Simulation summary

- InTa<sub>3</sub>Bi<sub>5</sub> intermetallic in P6/mmm: LAK density of states N(E) averaged over approximately E<sub>F</sub> ± 0.2 eV 0.511 states/eV per atom
- PtNb<sub>2</sub>S<sub>4</sub>Se<sub>2</sub> in C2/m: SOGGA11 density of states N(E) averaged over approximately E<sub>F</sub> ± 0.2 eV 0.178 states/eV per atom
- Al<sub>4</sub>Cr<sub>2</sub>O<sub>9</sub> (aluminum chromium oxide) in P-3c1: r2SCAN+U square root of the per-axis mean-square displacement (MSD) of Al at 0 K 0.041 Å, square root of the per-axis mean-square displacement (MSD) of Cr at 0 K 0.034 Å, square root of the per-axis mean-square displacement (MSD) of O at 0 K 0.048 Å
- niobium digermanide (NbGe<sub>2</sub>) in P6<sub>2</sub>22: r²SCAN electron–phonon coupling constant λ 0.70, relative contribution of the three lowest phonon branches to λ 14 %, superconducting transition temperature 5.8 K, superconducting critical temperature T<sub>c</sub> (anisotropic calculation) 5.8 K, McMillan T<sub>c</sub> 6.1 K, T<sub>c</sub>^AD 6.3 K [experiment: electron–phonon coupling constant = 0.51 (by McMillan's formula from the critical temperature, from the heat capacity, on a single crystal), superconducting temperature = 2 K (roughly, by heat capacity, on a single crystal)]
- GaAl<sub>4</sub>PAs<sub>4</sub> in Cm: GGA-PBEsol (remark: doubtful: it relaxed to a cell whose proportions differ from the given one's by over 8%) computed largest energy gap near the Fermi level 1.299 eV, computed E<sub>LUMO</sub> − E<sub>HOMO</sub> 1.299 eV
- ZrNiP (zirconium nickel phosphide) in P6<sub>3</sub>/mmc: r²SCAN average interband contribution to Im(ε) in the 800–2500 nm range 17
- BaFe<sub>3</sub>Ga<sub>3</sub> intermetallic in P2<sub>1</sub>/m: GGA-PBEsol crystal density 7.01 g/cm3, signed distance to the hull of all other phases (positive above) 174 meV per atom, DOS(E<sub>F</sub>) 0.70 per eV per atom
- MgMoN2 in P63/mmc, Ga substituting for Mo, 12.5% Ga: r²SCAN lattice constant a 2.927 Å, lattice parameter c 10.46 Å, mean dopant-site bond length (CN = 6) 2.134 Å, relative change in mean atomic volume 0.653 %
- Sr<sub>2</sub>Rh<sub>2</sub>Cu intermetallic in Immm: r²SCAN bulk modulus B<sub>0</sub> 70 GPa
- Na<sub>3</sub>Ni<sub>2</sub>SnO<sub>6</sub> (sodium nickel tin oxide) in P-1: r2SCAN+U enthalpy of formation -1.65 eV atom⁻¹
- Sc<sub>3</sub>CoCu<sub>2</sub> intermetallic in Cmmm: r²SCAN (remark: metallic, and in good metals electrons carry most of the heat) bulk/shear modulus ratio 2.23, longitudinal speed of sound 5.32 km/s, transverse acoustic velocity 2.82 km/s, mean sound velocity v<sub>m</sub> 3.15 km/s, T<sub>D</sub> 369 K, κ<sub>ph</sub>,min 0.94 W/mK
- In<sub>7</sub>GaAs<sub>6</sub>Sb<sub>2</sub> in Pm, neutral vacant antimony site (next to 4 In), 32-site supercell, all Δμ = 0 relative to the elemental phases: SOGGA (remark: doubtful: it includes the strain energy of another functional's geometry) defect formation energy 2.17 eV
- CaTa2O(P4O13)(P2O7) in C2/m, interstitial H, in the growth that favours it most: r2SCAN with HSE06 band edges (remark: further charges may be stable) defect formation enthalpy with the Fermi energy at midgap -0.39 eV
- Sr<sub>2</sub>ScTaS<sub>6</sub> (strontium scandium tantalum sulfide) in P2<sub>1</sub>/c: r2SCAN with spin–orbit coupling (remark: The undoped crystal's own electrons and holes change the coefficient by 10 μV/K or more up to 10¹⁸ per cm³ at 900 K, and the second set's often at heavier doping and lower temperature too. Those values hang on the gap, and on giving electrons and holes the same relaxation time. r2SCAN usually makes a gap too narrow. HSE06 gives these bands a gap of 1.62 eV) Seebeck coefficient S of the undoped material at 600 K -359 μV K⁻¹, Seebeck coefficient S of the undoped material at 900 K -417 μV K⁻¹
- HfCoZn<sub>3</sub> intermetallic in P2<sub>1</sub>/m: r²SCAN plasma energy ħω_p 3.40 eV, root mean square (RMS) electron velocity on the Fermi surface 4.29 ×10⁵ m/s, electrical resistivity times electron MFP 20.1 ×10⁻¹⁶ Ω m², minimum plasma frequency 2.94 eV, maximum Drude plasma frequency 3.69 eV, figure of merit ρλ along the optimal transport axis 16.7 ×10⁻¹⁶ Ω m²
- Zr2GeTe in R3m: r²SCAN bulk modulus B<sub>0</sub> 102 GPa
- BaP<sub>3</sub> (barium phosphide) in C2/m: r2SCAN+rVV10 stiffness coefficient c<sub>46</sub> -2.1 GPa
- Fe<sub>6</sub>CoSb<sub>4</sub> (iron cobalt antimonide) in P4/mmm: r²SCAN highest magnetic moment on any atom 3.02 Bohr magnetons, spontaneous magnetization 1.07 T, magnitude of the spin polarisation P at the Fermi energy 54 %, energy by which FM order is favored over the best competing order 77 meV per magnetic atom
- HgSbO2F in P21/m: LDA atomic volume 14.5 Å^3/atom
- PuPd<sub>2</sub>Si<sub>2</sub> (plutonium palladium silicide) in I4/mmm, (100) facet, 8.1 Å thick layer: GGA-PBEsol (remark: not the ground state) vacuum work function 4.08 eV
- NaLi<sub>2</sub>GdBi<sub>2</sub> intermetallic in P-3m1: r²SCAN enthalpy of formation -0.77 eV atom⁻¹
- Y<sub>5</sub>AsTe<sub>5</sub> in C2/m: r2SCAN+rVV10 average partial charge on yttrium by Bader partitioning 1.76 e, average partial charge on arsenic by Bader partitioning -2.00 e, average partial charge on tellurium by Bader partitioning -1.36 e
- Ba<sub>4</sub>Sr intermetallic in R-3m: r²SCAN volume dependence of the magnetic moment, ∂ln m/∂ln V 0.18, K 9.2 GPa
- Sr<sub>3</sub>Al<sub>2</sub>P<sub>4</sub> (strontium aluminum phosphide) in C2/c, hydrogen in an interstitial position, in the growth limit that most favours this defect: r2SCAN with HSE06 band edges defect formation enthalpy with the Fermi energy at midgap 1.31 eV
- BaCu3O4 in Cmmm, (111) surface, ending in O over Cu: r²SCAN computed electronic band gap of the surface 0.42 eV
- Fe<sub>8</sub>Al<sub>3</sub> intermetallic in R-3m, (10-11) facet, 6.9 Å thick layer: r²SCAN vacuum work function 4.12 eV
- CoGe2 in Cmce: r²SCAN V<sub>zz</sub>(Co) -0.68 ×10²¹ V/m², cobalt electric field gradient (EFG) asymmetry parameter 0.22, Co quadrupolar coupling constant C<sub>Q</sub> (absolute value) 6.94 MHz, highest Co NQR frequency 1.48 MHz
- Sn<sub>3</sub>Pt<sub>2</sub>S<sub>10</sub> (tin platinum sulfide) in C2/m: LDA computed band gap E<sub>g</sub> 1.26 eV
- Hf<sub>4</sub>ZrIn intermetallic in C2/m: r²SCAN spectral reflectance R(λ) at 450 nm 50 %, spectral reflectance R(λ) at 550 nm 55 %, spectral reflectance R(λ) at 633 nm 57 %, spectral reflectance R(λ) at 650 nm 57 %
- wurtzite gallium nitride in P6<sub>3</sub>mc, complex formed by fluorine in an interstitial position and a substitutional germanium impurity at the gallium site: HSE (remark: F_i can rearrange into a lower defect) E<sub>b</sub> (positive if bound) for p-type limit, E<sub>F</sub> = E<sub>v</sub> -0.56 eV, E<sub>b</sub> (positive if bound) for E<sub>F</sub> = E<sub>v</sub> + E<sub>g</sub>/2 0.48 eV, E<sub>b</sub> (positive if bound) for n-type limit, E<sub>F</sub> = E<sub>c</sub> 0.48 eV, E<sub>b</sub> (positive if bound) for neutral defects 3.00 eV
- Na2LaYO4 in P2/m: r²SCAN d<sub>NN</sub>(Y–O) 2.29 Å, d<sub>NN</sub>(La–O) 2.41 Å, d<sub>NN</sub>(Na–O) 2.53 Å
- Sr<sub>2</sub>Ag<sub>4</sub>ZnAl<sub>3</sub> intermetallic in P-4m2, neutral vacant aluminum site (5-fold site), 40-site supercell, all Δμ = 0 relative to the elemental phases: r²SCAN defect formation energy 0.68 eV